HISS gives the (010) surface of TcP3 (Pnma) (4.6 Å film) a calculated band gap of 0.97 eV. PBEsol+DMFT gives KVOBr3Cl (P1) a calculated band gap of 0.92 eV. DD-RSH-CAM gives In3Al2PSb4 (Cm) (applied [010]–[001] shear of +4.5%) a calculated band gap of 0.73 eV. r²SCANh predicts that ZrGeO4 (I41/a) has a calculated band gap of 5.59 eV. G0W0 with spin-orbit coupling predicts that AgBiP2Se6 (R3) has a calculated band gap of 2.05 eV. Experimentally, AgBiP2Se6 (R-3) has a band gap of 1.4 eV (powder, 295 K, diffuse reflectance). r²SCAN predicts that AgInTe2 (R3m) has a calculated band gap of 0.00 eV. Experiment gives AgInTe2 (I-42d) a band gap of 0.99 eV (300 K, indirect, absorption). r²SCAN predicts that CaZrIr4Al3 (P4/mmm) has a calculated band gap of 0.00 eV. r²SCAN+rVV10 gives Ag2WS4 (I-42m) a calculated band gap of 1.46 eV. DD-RSH-CAM predicts that K2Li2TiTe4 (C222) has a calculated band gap of 2.44 eV. HSE03 predicts that CaCuBi (P4/nmm) has a calculated band gap of 0.00 eV. r²SCAN+rVV10 predicts that Ca3NiIn3Ge2 (10-10) (P-62m) (12.6 Å thin film) has a calculated band gap of 0.00 eV. r²SCAN predicts that RbKAg2Te2 (C2/m) has a calculated band gap of 0.92 eV. HSE06 predicts that Hg2CdS3 (Imm2) has a calculated band gap of 0.91 eV. HSE06 gives C4H18Cl2CuN10O2 (P-1) a calculated band gap of 4.36 eV. HSE06 predicts that Ga2Hf2O7 (C2/m) has a calculated band gap of 4.55 eV. HSE06 gives K2ZnSn (Cmcm) a calculated band gap of 0.59 eV.